Within a Pourbaix diagram (r2SCAN, with tabulated energies of ions and oxides), NiSc (Cmcm) (pH: 7) is found to have a Pourbaix decomposition energy at pH 7 and 1.23 V of 5.51 eV atom⁻¹, a proportion of atoms other than O and H forming aqueous or gaseous species at 1.23 V and pH 7 of 50 % and a PBR based on oxygen-containing solid products (pH 7, 1.23 V) of 0.9. Within a Pourbaix diagram (r2SCAN, with tabulated energies of ions and oxides), As3S4Cl (Pmn21) (pH: 7) is found to have a Pourbaix decomposition energy at pH 7 and 1.23 V of 4.90 eV atom⁻¹, a proportion of atoms other than O and H forming aqueous or gaseous species at 1.23 V and pH 7 of 100 % and a PBR based on oxygen-containing solid products (pH 7, 1.23 V) of 0.0.